Au<sub>2</sub>MgGe in P2<sub>1</sub>/m, No. 11 | r2SCAN | width of hyperbolic range 0.00 eV | mean interband ε2 from 800 to 2500 nm 44
AgSb in Cmcm, No. 63 | r2SCAN+rVV10 | bulk modulus 73 GPa
Ni<sub>4</sub>Co<sub>3</sub>Mo in I4/mmm, No. 139 | LDA (remark: doubtful: it includes the strain energy of another functional's geometry) | energy of formation 0.02 eV per atom
In<sub>2</sub>CuPS<sub>2</sub> in I-4m2, No. 119, (100) surface, In2CuPS2-terminated, with In2CuPS2 beneath | r2SCAN | tensile surface stress averaged over directions 0.3 N/m
La2YIn3Te6 in C2/m | r2SCAN+rVV10 | shear modulus 19.0 GPa | Young's modulus 47.4 GPa | Poisson ratio 0.25 | density 5.77 g/cm³ | hydrostatic bulk modulus 31.4 GPa | universal anisotropy index 1.8
MoTiP<sub>2</sub> in P-3m1, No. 164 | r2SCAN | states at the Fermi level 0.45 per eV per atom
RuCaO<sub>4</sub> in I4<sub>1</sub>/amd, No. 141 | r2SCAN | electrons per atom (filled shells, Ru 4d) 5.4 | band centre from the valence band top (filled shells, Ru 4d) -5.84 eV | electrons per atom (filled shells, O 2p) 4.8 | band centre from the valence band top (filled shells, O 2p) -3.93 eV
GaAlCoIr<sub>2</sub>FeMn<sub>2</sub> in Pmm2, No. 25, m/n superlattice, m = 1, n = 1 | HSE06 | net moment 1.52 μB per atom
Al<sub>3</sub>YN<sub>4</sub> in Pmn2<sub>1</sub>, No. 31 | r2SCAN | volume 12.0 Å³ per atom
amorphous Ge<sub>0.1</sub>Sb<sub>0.23</sub>Se<sub>0.67</sub> | r2SCAN+rVV10 (remark: a learned potential made the glass) | harmonic heat capacity (500 K) 0.278 J/(g K) | harmonic heat capacity (600 K) 0.280 J/(g K)
orthorhombic Na$_{2}$BiAcF$_{8}$ in Pmmm, orthorhombic | r2SCAN | energy above hull 44 meV/atom | cohesive energy 4.60 eV/atom | density 5.78 g/cm³ | formation energy with spin-orbit coupling -3.303 eV/atom
paralaurionite (lead chloride hydroxide), C substitutional on O | HSE06 (remark: further charges may be stable) | transition level above valence band (+1/0) 2.17 eV | transition level below conduction band (+1/0) 1.61 eV | transition level above valence band (0/-2) 2.49 eV | transition level below conduction band (0/-2) 1.29 eV
SnCu<sub>6</sub>Pd in P-6m2, No. 187 | r2SCAN | unscreened plasma energy of free electrons 5.87 eV | least unscreened plasma energy over polarisations 5.52 eV | lowest plasmon 12.11 eV | plasmonic quality −ε1/ε2 at 633 nm 0.99 | sunlight absorbed by an opaque piece 27 % | daylight through a 10 nm film 27 %
IrSn2 in Fm-3m | PBEsol | volume 21.2 Å³ per atom [lab value: volume = 21.22 Å³/atom (diffraction)]
ErHBr<sub>2</sub> in R3m, No. 160 | r2SCAN+rVV10 shifted to the HSE06 gap | refractive index at long wavelengths 2.09 | electronic permittivity 4.36 | refractive index at 589 nm 2.15 | birefringence at long wavelengths 0.066 | birefringence at 589 nm 0.080 | Abbe number 26
Zn<sub>2</sub>Rh<sub>5</sub>Ti in I4/mmm, No. 139, neutral Rh vacancy defect (next to 8 Rh and 4 Ti), 32-atom supercell, referenced to the pure elements | r2SCAN+SOC (remark: doubtful: it includes the strain energy of another functional's geometry) | defect formation energy 2.83 eV
TiAgF<sub>5</sub> in Immm, No. 71, electrons | HSE06 + spin-orbit coupling | highest power factor over relaxation time (300 K) 13 ×10¹⁰ W/(m K² s) | highest power factor over relaxation time (600 K) 25 ×10¹⁰ W/(m K² s) | highest power factor over relaxation time (900 K) 34 ×10¹⁰ W/(m K² s)
amorphous Zr–O (33.3 at.% Zr and 66.7 at.% O), Ru at an interstitial site | HSE06 (remark: this method missed its lab check; a learned potential made the glass) | standard deviation over sites of the vertical level above valence band (charge +4 to +3) 0.30 eV | standard deviation over sites of the vertical level above valence band (charge +3 to +4) 0.08 eV | standard deviation over sites of the vertical level above valence band (charge +3 to +2) 0.22 eV | standard deviation over sites of the vertical level above valence band (charge +2 to +3) 0.27 eV | standard deviation over sites of the vertical level above valence band (charge +2 to +1) 0.27 eV | standard deviation over sites of the vertical level above valence band (charge +1 to +2) 0.39 eV
orthorhombic BaI<sub>2</sub>(100)/cubic MgS(100) junction | r2SCAN+rVV10 | work of separation 0.244 J/m² | shortest distance across 3.08 Å | interface dipole -0.262 eV
Fe(SO4)F in P-1 | r2SCAN+U | energy above hull 0.0 meV/atom | density 3.33 g/cm³
Rb2CeAs2O6 in P-3m1 | r2SCAN | energy above hull 28 meV/atom | cohesive energy 4.75 eV/atom | density 4.04 g/cm³
VSnPbCl<sub>6</sub> in P-31c, No. 163 | r2SCAN+U+rVV10 | calculated least direct gap 2.41 eV | calculated band gap with spin-orbit coupling 1.95 eV
GaIn<sub>2</sub>Pt<sub>9</sub> in P4/mmm, No. 123 | r2SCAN | shear modulus 70.1 GPa | Young's modulus 190 GPa | Poisson ratio 0.36 | density 18 g/cm³ | hydrostatic bulk modulus 226 GPa | universal anisotropy index 0.34
V<sub>2</sub>CoBaO<sub>8</sub> in P-3, No. 147 | r2SCAN+U | hole mass (in the ab plane) 5.1 m_e | hole mass (along c) 7.8 m_e
PuIn<sub>2</sub>CsCl<sub>6</sub> in P1, No. 1 | HSE06 | calculated band gap 3.16 eV
CoSc<sub>3</sub>C<sub>4</sub> in Immm, No. 71 | r2SCAN | shear modulus 132 GPa | Young's modulus 318 GPa | Poisson ratio 0.21 | density 4.54 g/cm³ | hydrostatic bulk modulus 183 GPa | universal anisotropy index 0.06
Al<sub>3</sub>KCs<sub>2</sub>F<sub>12</sub> in R-3m, No. 166, holes | r2SCAN + spin-orbit coupling (remark: The holes are so heavy that they may hop rather than move in bands, which the calculation assumes) | Seebeck coefficient at 900 K (doping 1e+18 per cm³) 928 μV/K | Seebeck coefficient at 900 K (doping 1e+19 per cm³) 729 μV/K | Seebeck coefficient at 900 K (doping 1e+20 per cm³) 531 μV/K | Seebeck coefficient at 900 K (doping 1e+21 per cm³) 332 μV/K
PdCu<sub>3</sub> in R-3m, No. 166 | r2SCAN | volume 12.6 Å³ per atom [lab value: PdCu3 (P4/mmm): volume = 12.50 Å³/atom (diffraction)]
Sc<sub>2</sub>Y<sub>3</sub>Sb<sub>3</sub> in P6<sub>3</sub>/mcm, No. 193 | r2SCAN+rVV10 | shear modulus 46.3 GPa | Young's modulus 115 GPa | Poisson ratio 0.24 | density 5.92 g/cm³ | hydrostatic bulk modulus 74.3 GPa | universal anisotropy index 0.25
Pd<sub>3</sub>Gd<sub>7</sub> in P6<sub>3</sub>mc, No. 186 | r2SCAN | net moment 5.51 μB per atom
Sn<sub>2</sub>CaSe<sub>3</sub> in Immm, No. 71 | r2SCAN+rVV10 | shear modulus 30.8 GPa | Young's modulus 77.8 GPa | Poisson ratio 0.26 | density 5.32 g/cm³ | hydrostatic bulk modulus 54.5 GPa | universal anisotropy index 1.9
AlRuCoCr in F-43m, No. 216, 99Ru Mössbauer spectrum | r2SCAN | isomer shift against Ru metal (Ru) -0.07 mm/s | quadrupole coupling (Ru) -0.06 mm/s | field gradient Vzz (Ru) -0.81 ×10²¹ V/m² | field gradient's asymmetry (Ru) 0.00